DFT results

[HSE06] SrO2 (space group C2/c), -2.25% biaxial strain in the (001) plane, other dimensions held: computed bandgap energy = 5.10 eV
[HSE06] Ti4Bi2Sb5As (space group Amm2), +2.4% biaxial strain in the (010) plane, other dimensions held: computed bandgap energy = 0.00 eV
[PBEsol] ordered Zr0.5Ti0.5O2 (space group P2_1), shear strain of +1.12% between the [010] and [001] directions: computed bandgap energy = 2.68 eV [experiment: unstrained Zr0.5Ti0.5O2 (alloy, Pbcn): band gap = 3.65 eV (diffuse reflectance at room temperature)]
[r2SCAN+rVV10] Al3SbO6 (space group R-3): computed bandgap energy = 3.30 eV
[HSE06] (110) Nb5Pd4As4 surface (space group I4/m), slab thickness = 7.4 Å: computed bandgap energy = 0.00 eV
[HSE06] CsAg2Cl2I (space group P21/m): computed bandgap energy = 3.42 eV
[DD-PBE0] ordered Sc0.25Ga0.25Al0.5N (space group P-42m), under biaxial strain of +1% in the (001) plane: computed bandgap energy = 4.33 eV
[HSE06] Ba5Cd2Sb5F (space group Cmcm): computed bandgap energy = 0.21 eV
[HSE06] Y6SnSe2S3 (space group C2/m): computed bandgap energy = 0.00 eV
[v2-sregTM] BaHfP2 (space group R-3m): computed bandgap energy = 0.00 eV
[r2SCAN] Li2UHf2S6 (space group C2/m): computed bandgap energy = 0.00 eV
[r2SCAN] CsLa4Zn2GeAsO5 (space group P2_1/m): computed bandgap energy = 0.25 eV
[HSE06] Ra2AmMoO6 (space group Fmmm): computed bandgap energy = 1.15 eV
[HSE06] K3Tl3CaBr8 (space group R-3m): computed bandgap energy = 4.36 eV
[B3PW91] ordered Mg0.2Hg0.8S0.2Te0.8 (space group I-4m2): computed bandgap energy = 0.67 eV
[PBEsol] AuBiS2 (space group R-3m): computed bandgap energy = 0.58 eV
[HSE06] Sr8Ru3N8 (space group C2/m): computed bandgap energy = 0.13 eV
[HSE06] gamma-Ni2SiO4: computed bandgap energy = 4.94 eV
[rMGGAC] Ca2ZrS2Se2 (space group I4/mmm): computed bandgap energy = 0.41 eV
[HSE06] HoSCl (space group Pmmn) (remark: 4f levels left out): computed bandgap energy = 3.82 eV
[TASK] wurtzite ZnO (space group P63mc), +3.6% shear strain between [1-100] and [11-20]: computed bandgap energy = 2.07 eV [experiment: unstrained ZnO (P63mc): band gap = 3.3 eV (298 K)]
[r2SCAN] Cu3VTeS3 (space group R3m): computed bandgap energy = 0.94 eV
[HSE06] La3NbO4S3 (space group Pna2_1): computed bandgap energy = 3.56 eV
[r2SCAN] La6Co3Zn (space group P2_1/m): computed bandgap energy = 0.00 eV
[HSE06] Y2Nb3Si4 (space group Pnma): computed bandgap energy = 0.00 eV
[DD-RSH-CAM with spin-orbit coupling] BaSrYTaO6 (space group Pc): computed bandgap energy = 6.59 eV
[HSE06] Li3TaO4 (space group P2/c): computed bandgap energy = 6.23 eV [experiment: Li3TaO4 (alloy, Fm-3m): band gap = 4.65 eV]
[r2SCAN] Ba2CuO2F (space group R-3m): computed bandgap energy = 2.54 eV
[HSE06] Pb4FeSb3O13 (space group R3m): computed bandgap energy = 2.30 eV
[HSE06] La2Ti4O11 (space group C2/c): computed bandgap energy = 4.87 eV
[HSE06] (100) stannite Cu2HgSiTe4 surface (space group I-42m), slab thickness = 12.2 Å: computed bandgap energy = 0.38 eV
[r2SCAN] Ti4Nb3C2N5 (space group R-3m): computed bandgap energy = 0.00 eV